First-principles data

PBEsol gives S₄V₅ [I4/m] (+1.2% (100) biaxial strain) a mean atomic volume of 13.9 Å3/atom. In experiments on unstrained S4V5 (I4/m), the volume is 14.47 Å³/atom (diffraction). r2SCAN gives Ge₂LaNi₂Sc [P3̄m1] a D(EF) of 0.40 per eV per atom. HSE06 gives a neutral Nb vacancy (site 2 of 5) in TaNb14Mo [P4/mmm] (32-atom cell, from the pure elements) (remark: doubtful: it includes the strain energy of another functional's geometry) an E_f of 2.59 eV. r2SCAN predicts that AsHf₄P₂Sb [P6̄m2] has a shear modulus of 81.1 GPa, an E of 203 GPa, a Poisson coefficient of 0.25, a mass density of 10.3 g/cm^3, a modulus of hydrostatic compression of 136 GPa and a universal anisotropy of 0.71.